When TiB2 (P6/mmm) is measured, the volume is 8.55 Å³/atom (diffraction). According to DFT (PBEsol), AlB2-type TiB$_{2}$ (space group #191) has a volume of 8 Å³ per atom.

At the DFT (r2SCAN) level, Th$_{2}$CN (space group #166) shows a volume of 18 Å³ per atom.

When MoCs2O4 (Pnma) is measured, the volume is 23.15 Å³/atom (diffraction). At the r2SCAN+U level, α-MoCs$_{2}$O$_{4}$ shows a volume of 23 Å³ per atom.

According to DFT (LDA), TiGe (space group #216) has a volume of 23 Å³ per atom.

According to r2SCAN+rVV10, TlZn₄AsSe₄ (space group Imm2, No. 44) has a volume of 24 Å³ per atom.

At the DFT (r2SCAN) level, RuRhSb2 (space group P21/m) shows a volume of 19 Å³ per atom.

According to r2SCAN+rVV10, AlPdTi$_{6}$ (space group #200) has a volume of 16 Å³ per atom.

At the r2SCAN+rVV10 level, ScHBr (space group #166) shows a volume of 17 Å³ per atom.

When Cs2GeCl6 (Fm-3m) is measured, the volume is 29.56 Å³/atom (diffraction). According to DFT (r2SCAN), Cs$_{2}$GeCl$_{6}$ (space group #225) has a volume of 31 Å³ per atom.

In experiments on Os (P63/mmc), the volume is 13.98 Å³/atom (diffraction). At the SevenNet-0 (machine-learned potential) level, hcp Os shows a volume of 14 Å³ per atom.

At the DFT (r2SCAN) level, PdVAs (space group #62) shows a volume of 15 Å³ per atom.

According to DFT (r2SCAN), AuRbH$_{2}$ (space group #194) has a volume of 25 Å³ per atom.